crystal; space group; theory; proportion of the phonon thermal conductivity due to interband tunnelling at 300 K in r2SCAN [%]; max/min LTC anisotropy at 300 K (DFT-r2SCAN + BTE); smallest principal value of the lattice thermal conductivity tensor at 300 K from the Boltzmann transport equation with r²SCAN [W m-1 K-1]; average frequency-normalised phonon broadening at 300 K at the r2SCAN level [%]; r2SCAN BTE lattice thermal conductivity at 300 K, averaged over x, y and z [W m-1 K-1]; experiment
ZnSrCl4; I4_1/a; Boltzmann equation in r2SCAN; 17.4; 1.25; 1.19; 3.8; 1.39; -
Sc2OSe2; C2/m; Boltzmann equation in r2SCAN; 3.15; 2.50; 4.29; 1.4; 7.16; -
strontianite (SrCO3); Pnma; Boltzmann equation in r2SCAN; 8.00; 1.01; 3.49; 2.5; 3.51; thermal conductivity 1.34 W/(m K) (polycrystal, 99% dense, 304 K, steady state)